Computed values

BaAsF (Cmcm), -2% biaxial strain in the (001) plane / rev-vdW-DF2 / atomic volume: 23 A^3/atom
La12Ni6Bi (Im-3) / r2SCAN meta-GGA / principal EFG component V_zz at the La site: -5.80 ×10²¹ V/m² / (V_xx − V_yy)/V_zz at the La site: 0.24 / magnitude of e²qQ/h at the La site: 28.9 MHz / highest La NQR frequency: 6.16 MHz / principal EFG component V_zz at the Ni site: 7.15 ×10²¹ V/m² / (V_xx − V_yy)/V_zz at the Ni site: 0.49
Cs2Sc2ZrTe6 (C2/m, No. 12) / r²SCAN+rVV10 shifted to the HSE06 gap / index of refraction at 589 nm for light polarized perpendicular to the ab-plane: 2.98 / n (E ∥ b, λ = 589 nm): 3.53 / index of refraction for a-polarized light (589 nm): 3.60
Hf3Zr3MnTe2 (P-62m, No. 189) / r2SCAN meta-GGA / g(E_F): 0.52 per eV per atom
ordered CuGa0.5Al0.5Te2 (I-4, No. 82) / r²SCAN+rVV10 / vibrational free energy at 50 K: 26 meV/atom / vibrational free energy at 100 K: 21 meV/atom / vibrational free energy at 200 K: -3 meV/atom / vibrational free energy at 298 K: -37 meV/atom / vibrational free energy at 600 K: -187 meV/atom / vibrational free energy at 1000 K: -445 meV/atom
ErSBr (Pmmn, No. 59) / PBEsol+D3 / maximum local spin moment: 2.890 μB
Pt2AuZn4 (010) surface (Cmmm, No. 65), Pt termination above 2 Zn and, on the other side, AuZn2 termination above Pt / r2SCAN meta-GGA / avg. surface energy γ_s: 1.14 J/m2 / azimuthally averaged mean surface stress (tensile > 0): 2.5 N/m
La2CoIrO6 (P21/c), (001) surface, ending in La2O2 over 2 O and, on the other side, ending in 2 O over CoIr / r2SCAN meta-GGA / avg. surface energy γ_s: 1.47 J/m2 / azimuthally averaged mean surface stress (tensile > 0): 1.7 N/m
Zn4Te3O (P-43m, No. 215) / r2SCAN meta-GGA / formation energy per atom: -0.6 eV atom⁻¹
Rb2MgSnSe4 (I-42m, No. 121) / r²SCAN+rVV10 / energy above the convex hull: 0.0 meV/atom / cohesive energy (E_coh): 3.40 eV atom⁻¹ / mass per unit volume: 4.44 g/cm3 / heat of formation with spin-orbit effects included: -1.181 eV atom⁻¹
ScVFe2 (P4/mmm, No. 123) / r2SCAN meta-GGA / g(E_F): 0.81 per eV per atom
Pd15Cu4Ag (P4/mmm, No. 123) / r2SCAN meta-GGA / Pd 4d PDOS at E_F (states/eV/Pd atom): 1.25 / Cu 3d PDOS at E_F (states/eV/Cu atom): 0.15 / Ag 4d PDOS at E_F (states/eV/Ag atom): 0.063
Ra2CuTeO6 (C2/m) / r²SCAN+U / ⟨q_Bader⟩(Ra): 1.66 e / ⟨q_Bader⟩(Cu): 1.21 e / ⟨q_Bader⟩(Te): 3.35 e / ⟨q_Bader⟩(O): -1.31 e
TaCoRuAl (F-43m, No. 216) / r2SCAN meta-GGA / calculated band gap: 0.0 eV
orthorhombic Ti3Sn / PBEsol+DMFT / calculated band gap: 0.0 eV
BaMg11Au (C2/m, No. 12) / r2SCAN meta-GGA / N(E_F) including spin-orbit coupling: 0.45 per eV per atom
Ti7TaN8 (Fm-3m, No. 225), Ta 4f7/2 / HSE06 hybrid DFT / electron binding energy with the Fermi level taken as zero: 23.77 eV
Cu6SnWSe8 (F-43m) / r2SCAN meta-GGA / formation energy per atom: -0.4 eV atom⁻¹
NaIn2PuBr6 (R3, No. 146) / r²SCAN+U / energy above the convex hull: 13 meV/atom / mass per unit volume: 4.51 g/cm3
Ag6ZnF8 (R-3, No. 148) / r2SCAN meta-GGA / static relative permittivity: 12
ScNiBN (P4/nmm, No. 129) / r2SCAN meta-GGA / Sc 3d electron count per atom (filled states): 1.6 / occupied Sc 3d band centre relative to E_F: -3.87 eV / Ni 3d electron count per atom (filled states): 8.7 / occupied Ni 3d band centre relative to E_F: -2.69 eV / B 2p electron count per atom (filled states): 2.3 / occupied B 2p band centre relative to E_F: -5.04 eV
LaZn5(10-10) grown on AlInP2(112) [zincblende (110)] / r²SCAN+rVV10 / smallest cross-interface atomic separation: 2.40 angstrom / interfacial dipole shift: -0.59 eV
phosphorus oxynitride (PON) (Cc, No. 9) / r2SCAN meta-GGA / calculated band gap: 5.3 eV
beta-thallium perrhenate / r2SCAN meta-GGA / atomic volume: 18 A^3/atom [expt.: volume 18.22 Å³/atom (diffraction)]
ordered Zn0.2Hg0.8S0.4Se0.6 (Imm2, No. 44) / PET-MAD-S 1.6 (machine-learned potential) / frequency of the lowest Γ-point optical mode (negative values denote imaginary frequencies): 16.67 cm-1
YAgSn (P63mc, No. 186) / r2SCAN meta-GGA / Sn 5p electron count per atom (filled states): 3.3 / occupied Sn 5p band centre relative to E_F: -2.64 eV
VPd4Pt4 (I4/mmm, No. 139) / r2SCAN meta-GGA / V 3d PDOS at E_F (states/eV/V atom): 0.96 / Pd 4d PDOS at E_F (states/eV/Pd atom): 1.05 / Pt 5d PDOS at E_F (states/eV/Pt atom): 1.16
Bi3InSe6 (R3m, No. 160) / HSE06 hybrid DFT / calculated band gap: 1.0 eV [expt.: Bi1.5In0.5Se3 (alloy, R-3m): band gap 0.6 eV (film, optical)]
MnInCr2O6 (P1) / HSE06 hybrid DFT / calculated band gap: 2.6 eV
CuInS2(110) grown on InGaP2(112) [zincblende (110)], lattice match 2 / r²SCAN+rVV10 / work of separation: 1.51 J/m2 / min. cross-interface atomic distance: 2.24 angstrom / potential step due to the interface dipole: 0.13 eV
C22H26Br2CuN2O4 (P-1, No. 2) / r²SCAN+rVV10 / magnitude of e²qQ/h at the Cu site: 24.0 MHz / highest Cu NQR frequency: 13.1 MHz / principal EFG component V_zz at the Br site: 71.5 ×10²¹ V/m² / (V_xx − V_yy)/V_zz at the Br site: 0.11 / magnitude of e²qQ/h at the Br site: 534 MHz / highest Br NQR frequency: 267 MHz
YWN3 (C2/c, No. 15), native W interstitial / r²SCAN with HSE06 band edges (remark: further charges may be stable) / (6+/4+) CTL below the CBM: 2.54 eV / (4+/3+) CTL above the VBM: 1.09 eV / (4+/3+) CTL below the CBM: 2.28 eV / (3+/2+) CTL above the VBM: 1.81 eV / (3+/2+) CTL below the CBM: 1.57 eV